| Formula | Space group | Case | experiment | Method | Remark | Result |
|---|---|---|---|---|---|---|
| SrPd(010) surface | Cmcm | outermost layer Sr, subsurface Pd | - | DFT-r2SCAN | - | average surface stress (f_xx + f_yy)/2 (positive in tension) 0.9 N/m |
| MnPd8 | I4/mmm | - | - | DFT-PBEsol | doubtful: two programs disagree under PBEsol | net magnetic moment μ 0.57 μ_B/atom |
| Ba2Ag5Zn5 | Amm2 | - | - | DFT-r2SCAN | - | width of the energy range where the principal components of Re ε differ in sign 0.00 eV; average imaginary part of the interband relative permittivity (800–2500 nm) 50 |
| alpha-strontium metatantalate | - | on the r2SCAN structure | band gap = 4.4 eV (powder, diffuse-reflection absorption spectroscopy) | HSE06 with spin-orbit coupling | - | calculated electronic band gap 4.84 eV |
| amorphous Si0.72Ca0.16P0.06Ti0.06O1.87 | - | - | - | r²SCAN+rVV10 | a learned potential made the glass; this method failed its lab check; its conductivities tend to be low | Allen-Feldman thermal conductivity at room temperature 0.825 W/(m·K); thermal diffusivity a (T = 300 K) 0.454 mm²/s |
| UO2(O2)·4H2O | C2/c | - | - | r²SCAN+rVV10 | - | 1D u_rms(U) at 0 K 0.033 Å; 1D u_rms(O) at 0 K 0.071 Å; 1D u_rms(H) at 0 K 0.138 Å |
| VRhPt14 | P4/mmm | - | - | DFT-r2SCAN | - | worst-axis ρ_0λ 8.28 ×10⁻¹⁶ Ω m²; transport spin polarization 3 % |
| Ca8CuIn2 | C2/m | - | - | DFT-r2SCAN | - | V_zz at the Cu nucleus -0.72 ×10²¹ V/m²; Cu-site field-gradient asymmetry parameter 0.63; Cu quadrupolar coupling constant C_Q (absolute value) 3.81 MHz; position of the highest-frequency peak in the copper NQR spectrum 2.03 MHz; V_zz at the In nucleus -8.17 ×10²¹ V/m²; In-site field-gradient asymmetry parameter 0.40 |
| Rb2MgPu3O12 | R-3m | - | - | DFT-r2SCAN | - | shortest Pu–O distance 1.84 Å; shortest Mg–O distance 2.05 Å; shortest Rb–O distance 3.23 Å |
| amorphous O-In-Ga-Zn (14.3 at.% In, 14.3 at.% Ga and 14.3 at.% Zn, balance O) | - | substitutional Ni on the Ga site (Ni_{Ga}) | - | DFT-HSE06 | this method missed its lab check; a learned potential made the glass | std. dev. over sites, vertical level vs. VBM, -1 → 0 0.23 eV |
| Y2Pt4Al5 | Fmmm | - | - | DFT-r2SCAN | - | ΔH_f -1.10 eV/atom |
| TlPbI2Br | Cmcm | - | - | r²SCAN+rVV10 | - | ΔH_f -0.83 eV/atom |